Computed values

Crystal & Space group & System & Method & Remark & Result & measured \\
\hline
SiO$_2$ (silica) & C2/m, #12 & - & r²SCAN & - & mean electron effective mass 0.69 electron masses & SiO2 (amorphous): electron mass 0.5 m_e (film, tunnelling effective mass, thermally grown thin oxide, Fowler-Nordheim tunnelling) \\
Sc in place of Co at the interface of CoSi2(001) on Si(001), with half a plane of Co & - & 1.69×10¹⁴ per cm² & r²SCAN & another sort of site lies lower; a lone dopant may differ; an idealized interface; this method failed its lab check & electron barrier 0.16 eV; hole barrier 0.62 eV & - \\
SnInCuSe$_4$ & I-4, #82 & - & r²SCAN+rVV10 & - & theoretical least direct gap 0.61 eV; theoretical band gap with spin-orbit coupling 0.54 eV & SnInCuSe4 (tetragonal): band gap 0.71 eV \\
In$_4$IrRuLa$_2$ & Amm2, #38 & - & r²SCAN & - & unscreened plasma energy of free electrons 3.41 eV; least unscreened plasma energy over polarisations 2.99 eV; lowest plasmon 12.50 eV; sunlight absorbed by an opaque piece 49 %; daylight through a 10 nm film 23 %; width of hyperbolic range 0.00 eV & - \\
tr6-calcium disilicide & - & - & r²SCAN & - & rms displacement at 298 K (Ca, c) 0.092 Å; rms displacement at 298 K (Ca, perpendicular to c) 0.095 Å; rms displacement at 298 K (Si, c) 0.090 Å; rms displacement at 298 K (Si, perpendicular to c) 0.082 Å & - \\
Fe$_2$Ge$_3$ & R-3c, #167 & - & r²SCAN & - & mean Bader charge (Fe) 0.06 e; mean Bader charge (Ge) -0.04 e & - \\
ZrNd$_2$CaN$_4$ & Fmm2, #42 & - & r²SCAN & - & formation energy -1.62 eV per atom & - \\
β-Al1.25In0.5Ga0.25O3/β-In0.25Ga1.75O3 on β-Ga2O3(−201) & - & - & a dielectric-dependent hybrid with spin–orbit coupling & - & electron barrier from the first layer into the second -0.668 eV; theoretical first layer's gap 5.59 eV; theoretical second layer's gap 4.87 eV & - \\
NiAgP$_4$O$_{12}$ & C2/c, #15 & - & r²SCAN+U & - & hole mass (at 11° from the normal to the ab plane) 7.9 m_e; hole mass (at 11° from a) 9.8 m_e; hole mass (along b) 12 m_e & - \\
Hf6InGaN & P3m1 & - & r²SCAN & - & formation energy -0.61 eV per atom & - \\
amorphous Si84Ca16 oxide & - & - & r²SCAN+rVV10 & a learned potential made the glass & density 2.343 g/cm³; Young's modulus 61.952 GPa; mean coordination of the cations 4.193; mean bond length 1.765 Å; formation energy -3.028 eV/atom & - \\
NiHf$_6$Sb$_2$ & P-62m, #189 & - & PBEsol with spin–orbit coupling & - & resistivity at 300 K (a) 200 μΩ cm; resistivity at 300 K (c) 18 μΩ cm & - \\
Mn$_2$Sc$_2$GeSiC & Cm, #8 & (010) facet, top layer Mn2Sc2GeSiC, then Mn2Sc2GeSiC & r²SCAN & - & tensile surface stress averaged over directions 0.5 N/m & - \\
PbRb$_2$F$_4$ & Pbam, #55 & - & r²SCAN & - & electron mass (along c) 0.60 m_e; electron mass (along a) 1.1 m_e; electron mass (along b) 4.5 m_e & - \\
CO$_2$ (carbon dioxide) & P4$_2$/mnm, #136 & at 1.5 GPa & PET-MAD-S 1.6+D3(BJ) (machine-learned potential) & - & elastic constant C44 12.94 GPa; Poisson's ratio (Hill average) 0.330 & CO2 (Pa-3) at ambient pressure: Poisson's ratio 0.26 (80 K) \\
TlH$_2$PO$_4$ (thallium dihydrogen phosphate) & P2$_1$/c, #14 & - & r²SCAN & - & r2SCAN gap without the coupling 4.72 eV & - \\
WLa$_2$NaO$_6$ & P2$_1$/c, #14 & - & r²SCAN+U & - & mean electron effective mass 6.80 electron masses & - \\
alpha-zirconium tungstate & - & Zr antisite on the W site (Zr$_\text{W}$), site 4a at 0.85 0.85 0.85 & r²SCAN with HSE06 band edges & - & unpaired electrons (charge +3) 1; unpaired electrons (charge +2) 0.00; unpaired electrons (charge +1) 1; unpaired electrons (charge 0) 0.00; unpaired electrons (charge -2) 0.00 & - \\
alpha-As2Te3 & C2/m & Sn on As's site, site 4i at 0.29 0 0.86 & DD-RSH-CAM & - & transition level above valence band (+1/0) 0.35 eV; transition level below conduction band (+1/0) 0.27 eV; transition level above valence band (0/-1) 0.39 eV; transition level below conduction band (0/-1) 0.24 eV & - \\
Ga$_2$MgSiAs$_4$ & I-42m, #121 & Sn atom occupying a Ga lattice site (Sn$_\text{Ga}$), in the growth that favours it most & r²SCAN with HSE06 band edges & - & formation energy with Fermi level at valence band top (charge +1) -0.58 eV; formation energy with Fermi level at valence band top (charge 0) 0.96 eV; formation energy with Fermi level at valence band top (charge -1) 2.89 eV & - \\
CuCl(110) on a Si(110) substrate, fit 2 & - & - & r²SCAN+rVV10 & this method missed its lab check & valence offset (film less substrate) 0.83 eV; conduction offset (film less substrate) 0.97 eV & - \\
SnPd$_4$Mn$_3$ & Im-3m, #229 & - & r²SCAN & - & net magnetic moment 0.00 μB per atom & - \\
GeSe$_3$S & Pna2$_1$, #33 & - & r²SCAN+rVV10 & - & theoretical least direct gap 1.56 eV & - \\
GaMg$_2$SbN$_4$ & Pmn2$_1$, #31 & Ga-site vacancy (V$_\text{Ga}$) & r²SCAN with HSE06 band edges & further charges may be stable & zero phonon line (hole capture at charge -1) 1.67 eV; relaxation energy (hole capture at charge -1) 0.40 eV; mean phonon energy (hole capture at charge -1) 71 meV; lower bound on the Huang Rhys factor (hole capture at charge -1) 5.6; classical barrier to nonradiative capture (hole capture at charge -1) 1.00 eV; emission peak if radiative (hole capture at charge -1) 1.27 eV & - \\